| formula | space group | system | experimental value | method | remark | result |
|---|---|---|---|---|---|---|
| BaCoSeSO8 | Cm | - | - | PBEsol+SOC | - | largest atomic spin magnetic moment 2.595 Bohr magnetons; magnitude of the largest atomic orbital magnetic moment 0.127 Bohr magnetons |
| TiReS4 | P-3m1 | at 1 GPa | - | HSE06 hybrid DFT | - | largest atomic spin magnetic moment 0.849 Bohr magnetons |
| FeRhS4(0 1 0) slab | P2_1/c | film 11.0 angstroms in thickness | - | r2SCAN+rVV10 | - | largest atomic spin magnetic moment 1.006 Bohr magnetons |
| Mg3VO4 | Pm-3m | - | - | r2SCAN meta-GGA | - | largest atomic spin magnetic moment 2.558 Bohr magnetons |
| EuHfS3(0 0 1) slab | Pnma | film 12.9 angstroms in thickness | - | HISS | - | largest atomic spin magnetic moment 6.921 Bohr magnetons |
| rubidium nickel tribromide | P6_3/mmc | - | - | optPBE-vdW | not the ground state | largest atomic spin magnetic moment 1.375 Bohr magnetons |
| Sr2Li2CoO2S2 | I4/mmm | - | - | HSE06 hybrid DFT | - | largest atomic spin magnetic moment 2.430 Bohr magnetons |
| Mn2O3 | R-3 | - | Mn2O3 (Pbca): ordered moment = 3.3 μB (for Mn, 2 K, neutron powder diffraction) | DFT-LDA | - | largest atomic spin magnetic moment 4.904 Bohr magnetons |
| SrVZnF6 | P312 | - | - | DFT-LDA | - | largest atomic spin magnetic moment 2.523 Bohr magnetons |
| ScCoH3(1 0 0) slab | Cmcm | film 3.4 angstroms in thickness | - | DFT (PBEsol) | - | largest atomic spin magnetic moment 0.770 Bohr magnetons |
| Ni2Cr3O8 | Cmc2_1 | - | - | PBE+U | - | largest atomic spin magnetic moment 2.250 Bohr magnetons |
| Tl2MnSiS4 | I-42m | lattice parameters set to Tl2MnSiSe4 values | - | MS-B86bl | - | largest atomic spin magnetic moment 4.433 Bohr magnetons |